Calculated properties

formula, space group, system, theory, remark, result, lab value
tetragonal ZrCo₃Al₂, "P4/mmm, no. 123", -, r2SCAN, -, mean Bader atomic volume of zirconium 13.2 Å^3; mean Bader atomic volume of cobalt 17.6 Å^3; mean Bader atomic volume of aluminum 6.5 Å^3, -
triclinic CaGe₂O₅(110) slab, -, "top layer 2 O, then O, from the bulk band edges", r2SCAN, -, surface ionization potential 7.21 eV, -
monoclinic Y₄Ta₂₀Bi₄Sb₇O₄, "C2/m, no. 12", -, r2SCAN+rVV10, -, average volume per atom 19.5 A^3/atom, -
tetragonal SnTiGe₂Te₂, "P4mm, no. 99", -, LDA, -, average volume per atom 21.6 A^3/atom, -
tetragonal Ag₅Zn, "P4/mmm, no. 123", -, r2SCAN, -, "absorption cross section per particle volume (C_abs/V) for a small sphere immersed in water, 400 to 700 nm 40 μm²/μm³; absorption cross section per particle volume (C_abs/V) for a small sphere immersed in water, 700 to 1350 nm 0.86 μm²/μm³", -
orthorhombic AgMg₂GaS₄, "Pmn2₁, no. 31", "start: r²SCAN, carriers: holes", "G₀W₀@r2SCAN, with spin-orbit coupling where it matters, at 300 K", -, hole DOS effective mass (G0W0) 6.94 m0, -
triclinic ordered Mg₀.₂₅Hg₀.₇₅As₄, "P1, no. 1", "temperature: 600, bands: hse06, carriers: holes, doping: 19", "strained cells' levels (r2SCAN, without spin-orbit coupling)", -, hole deformation potential 2.5 eV, -
triclinic Cr₃H₉S₂O₁₅, "P1, no. 1", -, r2SCAN+U+rVV10, -, energy above hull (E_hull) 0.0 meV/atom; ρ 3.08 g cm⁻³, -
ZnTiF6, R-3, Al on Ti's site, r2SCAN with HSE06 band edges, further charges may be stable, (-1/0) CTL above the VBM 2.31 eV; (-1/0) CTL below the CBM 4.23 eV, -
rhombohedral silver orthotellurate, "R-3, no. 148", -, r2SCAN, -, stiffness matrix element C15 1.3 GPa, -
monoclinic K₂Er₂NpSe₆, "C2/m, no. 12", -, r2SCAN+rVV10 shifted to the HSE06 gap, -, refractive index in the long-wavelength limit 2.25; ε∞ 5.07; real part of the complex refractive index at 589 nm 2.40; zero-frequency electronic birefringence Δn(0) 0.200; optical anisotropy Δn (589 nm) 0.280; direct absorption onset at α = 1 μm⁻¹ 2.73 eV, -
monoclinic Cs₄NpBr₇, "C2/m, no. 12", -, r2SCAN+U, -, total magnetic moment per atom 0.33 μB/atom, -
rhombohedral LuBiO₂(01-12) slab, "R-3m, no. 166", "top layer O, then LuBi", r2SCAN, -, half the trace of the surface stress tensor (tensile positive) 0.4 N/m, -
rhombohedral ordered Sn₁.₅Ge₁.₅Pb, "R3m, no. 160", -, PBEsol, -, average volume per atom 31.7 A^3/atom, -
NaErO2, R-3m, at 300 K, r2SCAN, -, κ_lat (a axis) 13 W/(m K); lattice contribution to the b-axis thermal conductivity 13 W/(m K); LTC along the c-axis 4.4 W/(m K), -
monoclinic Sr₃TiNb₄O₁₅, "Pc, no. 7", -, r2SCAN, -, electron effective mass along [100] 0.47 m0; electron m* (∥ b) 6.2 m0; conduction-band effective mass along c 7.1 m0, -
cubic BeS(100) on marcasite-type OsSb₂(101), -, -, r2SCAN+rVV10 with HSE06 band edges, -, valence band step from the substrate to the film -0.770 eV; conduction band step from the substrate to the film 2.42 eV, -
orthorhombic HfTi₂CuAu₂Al₃, "Amm2, no. 38", -, r2SCAN, -, ρ 9.037 g cm⁻³; average nearest-neighbor distance ⟨dNN⟩ 2.585 Å; lattice constant a 3.881 Å; lattice parameter b 11.59 Å; c-axis lattice parameter 6.638 Å; avg. NN distance at the Cu site (9 neighbors) 2.583 Å, -
trigonal HgPd₂Cu₃, "P-3m1, no. 164", -, HSE06, -, enthalpy of formation -0.18 eV/atom, -
orthorhombic Fe₂CuGe₂, "Pmma, no. 51", -, r2SCAN, -, DOS-weighted average phonon frequency ωav 182 cm^-1; θD (from mean phonon frequency) 349 K; width of the widest forbidden frequency range between phonon bands 0 cm^-1; energy of zero-point lattice vibrations 33.8 meV/atom; gravimetric heat capacity at constant volume (298 K) 0.362 J/(g K), "Debye temperature = 385 K (orthorhombic Pmma, ceramic, calorimetric, low-temperature specific heat)"
Nb2Co2Al, P4/mbm, -, r2SCAN, -, average interband dielectric loss factor ε″ over the 800–2500 nm band 43, -
zinc-blende SiGe, F-43m, "As on Si's site next to interstitial H, an ordered alloy", HSE06, As_Si–H_i(0) can rearrange into a lower defect; As_Si–H_i can rearrange into a lower defect, "association energy (Fermi energy at mid-gap, isolated defects minus complex) 0.49 eV; association energy (Fermi energy at the conduction band edge, isolated defects minus complex) 0.49 eV; association energy (neutral defects, isolated defects minus complex) 1.40 eV", -
monoclinic Mg₃ZnIn, "C2/m, no. 12", -, r2SCAN, -, imaginary part of the interband dielectric function at 0.5 eV 105; imaginary part of the interband dielectric function at 0.75 eV 81; imaginary part of the interband dielectric function at 1 eV 68; imaginary part of the interband dielectric function at 1.25 eV 45; imaginary part of the interband dielectric function at 1.5 eV 32; imaginary part of the interband dielectric function at 2 eV 18, -
orthorhombic HgGeBiSb, "I2₁2₁2₁, no. 24", 1:1 superlattice, SevenNet-l3i5 (machine-learned potential), -, average volume per atom 34.7 A^3/atom, -